We ran PBE on Ca3NSb [Pm-3m] (-3% biaxial strain in the (111) plane, other dimensions held) (remark: doubtful: the gap is so narrow that the bands may be inverted) and found that its orientationally averaged effective hole mass (harmonic average) is 0.118 m₀.

We ran r2SCAN on cubic CaPaRu₂ [Fm3̄m] and found that its density ρ is 10.21 g/cm3, its atomisation energy per atom is 5.45 eV/atom and its electronic density of states at the Fermi level N(EF) is 0.55 per eV per atom.

When rhombohedral PtAu [R3̄m] is calculated with PBEsol, the frequency of the lowest Γ-point optical mode (negative values denote imaginary frequencies) is 68.48 cm⁻¹, the phonon-limited in-plane resistivity ρab at 300 K is 4.378 μΩ·cm, the c-axis ρe-ph at 300 K is 3.275 μΩ·cm, the e-ph coupling constant is 0.187 and the electron MFP at 300 K is 26.20 nm. Experimentally, Au0.5Pt0.5 (alloy) has a resistivity of 43.5 μΩ cm (quenched single-phase solid solution, approximate maximum near 50% Au).

When LaPtP [P63/mmc] is calculated with PBE, the density ρ is 9.45 g/cm3, the energy relative to the most stable decomposition products is -107 meV atom⁻¹, the atomisation energy per atom is 5.82 eV/atom and the electronic density of states at the Fermi level N(EF) is 0.32 per eV per atom.

When defect chalcopyrite mercury thiogallate is calculated with PET-OMAD-S (machine-learned potential), the heat of formation is -0.6 eV/atom.

We ran PBEsol on AuAl2 [Fm-3m] (on the lattice of AuIn2) and found that its average nearest-neighbor distance is 2.829 angstrom and its average Al-site bond length (4 nearest neighbors) is 2.829 angstrom.

We ran PBE on beta-lithium antimonide ([110] axis strained uniaxially by -0.8%) and found that its orientationally averaged effective hole mass (harmonic average) is 0.279 m₀.

We ran HSE06 on triclinic AgAl₃Te₅ [P1] and found that its heat of formation is -0.5 eV/atom.

When cubic Cs₂ThI₆ [Fm3̄m] is calculated with r2SCAN+rVV10, the net magnetization is 0.0 μ_B/atom.

When zinc-blende boron phosphide (-4.5% equibiaxial strain in (111), other strain components zero) is calculated with PBEsol, the average nearest-neighbor distance is 1.890 angstrom, the minimum first-shell distance around P is 1.890 angstrom and the distance from P to its farthest first-shell neighbor is 1.931 angstrom.

When tetragonal RbMnFeF₆ [P4/nmm] is calculated with r2SCAN+U, the maximum on-site magnetic moment is 4.13 μ_B, the saturation magnetic polarisation Js is 0.00 T and the energy of the lowest non-ferromagnetic order relative to the ferromagnetic state is -113 meV per magnetic atom.

When alpha-Mg3Bi2 [P-3m1] is calculated with PET-OMAD-S (machine-learned potential), the C44 is 15.56 GPa, the Poisson's ratio (Hill) is 0.316, the longitudinal wave velocity of the polycrystalline aggregate is 3.201 km/s, the speed of sound (shear waves, polycrystal) is 1.661 km/s and the Debye temperature derived from elastic moduli is 183.2 K. In the lab, it shows a longitudinal speed of sound of 3.12 km/s (polycrystal, resonant ultrasound spectroscopy), a transverse speed of sound of 1.522 km/s (polycrystal, resonant ultrasound spectroscopy) and a Debye temperature of 175 K (single crystal, calorimetric, T^3 term of low-temperature heat capacity).